Simulation summary

A15 V₃Sn by DFT-PBEsol -> volume 14.7 Å³ per atom; vs experimental value: volume = 15.23 Å³/atom (diffraction)
ScAlN2 [P3m1] by DFT-HSE06 -> theoretical band gap 4.53 eV
beryllium hafnium fluoride BeHfF₆ [P1, triclinic] by DFT-r2SCAN -> electronic permittivity 2.27, lowest optical vibration 102 cm⁻¹, highest vibration at Γ, with the longitudinal shift 931 cm⁻¹, total width of the hyperbolic ranges 513 cm⁻¹, lowest polar vibration 164 cm⁻¹
SnSSe [Cm, monoclinic] by PBE+D3(BJ) (remark: doubtful) -> hole mass (harmonic mean over directions) 0.733 m_e
MgTaNbO6 [P-421m] by PBE0@PBE -> theoretical smallest direct gap 5.070 eV
lithium dysprosium sulfide LiDyS₂ [R-3m, rhombohedral] by vdW-DF3-opt2 -> density 4.85 g/cm³
lanthanum platinum copper antimonide La₂PtCuSb₄ [I-42m, tetragonal], without spin polarization by DFT-r2SCAN -> bulk modulus 67 GPa
lutetium nickel boride LuNi₂B₂ [C2/c, monoclinic] by DFT-r2SCAN -> density 9.02 g/cm³, energy above competing phases -4 meV/atom, cohesive energy 5.80 eV/atom, states at Fermi level 0.45 per eV per atom
wurtzite BN by rev-vdW-DF2 -> theoretical band gap 5.17 eV; vs experimental value: BN (hexagonal (α-BN), P63/mmc): band gap = 6.0 eV (approximate)
zinc beryllium telluride Zn₃BeTe₄ [I-42m, tetragonal] by r²SCAN+rVV10 -> density 5.59 g/cm³, energy above competing phases 6 meV/atom, cohesive energy 2.88 eV/atom
beryllium zirconium nitride Be₂ZrN₂ [P6₃/mmc, hexagonal] by DFT-r2SCAN -> formation energy -1.25 eV per atom
AgMnO2 [R-3m] by DFT-PBEsol -> density of states within about 0.2 eV of the Fermi level 0.501 states/eV per atom, mean Fermi velocity 2.675 10⁵ m/s, spin polarisation near the Fermi level -56.49 %, largest spin moment on one atom 2.255 μB